| formula | symmetry | case | experiment | method | cell volume per atom [Å^3/atom] |
|---|---|---|---|---|---|
| TaBeSi | P6₃/mmc | - | - | PET-OMAD-S (machine-learned potential) | 13 |
| EuGe2-type calcium disilicide | - | - | volume 22.25 Å³/atom (diffraction) | WC | 21 |
| LaAgAl2 | P4/nmm | - | - | PET-OMAD-S (machine-learned potential) | 21 |
| Mg₂Sc₆H₁₁ | P3m1 | ISPIN = 1 | - | r²SCAN | 11 |
| Au₂CsSb | P4/nmm | - | - | r²SCAN+rVV10 | 33 |
| TlHS | Cmc2₁ | - | - | vdW-DF-cx | 21 |
| AlSrGeH | P3m1 | - | - | revPBE | 20 |
| w-indium mononitride | - | -1.2% (0001) biaxial strain | unstrained InN (P63mc): volume 15.39 Å³/atom (diffraction) | GGA-PBEsol | 15 |
| Hf2ZrSnN | Cmcm | - | - | r²SCAN | 18 |
| ZrTiO4 | I41/amd | no spin | - | r²SCAN | 12 |
| MoTi | Pm-3m | - | - | r²SCAN | 16 |
| bromellite (beryllium monoxide) | - | - | volume 6.90 Å³/atom (diffraction) | GGA-PBE | 7 |
| HBO₂ (metaboric acid) | Pna2₁ | - | HBO2 (P21/c): volume 8.79 Å³/atom (183 K, diffraction) | r²SCAN+rVV10 | 7 |
| NiHfGe | F-43m | - | - | PET-OMat-S (machine-learned potential) | 17 |
| CaHfBi | P4/nmm | - | - | r²SCAN | 27 |
| InTiZrC | P-6m2 | - | - | GGA-PBEsol | 16 |